Computed values

Within optB88-vdW, bcc Ta is found to have a V/N of 18.2 Å^3/atom. When it is measured, the volume is 18.01 Å³/atom (diffraction). Within r2SCAN+rVV10, a nanosheet of SnO [Pmn21] (4-layer) is found to have an energy of cleavage of 0.38 J m⁻². Zr3Nb6Ge2C7 [R-3m] was studied in r2SCAN, at 300 K with vibrations, where its phonon-corrected volume V at 300 K from the r2SCAN meta-GGA equals 13.32 Å^3/atom. Cs3V2Br7 [Cmmm] was studied in r2SCAN+U, where its total magnetic moment per atom equals 0.00 μB/atom.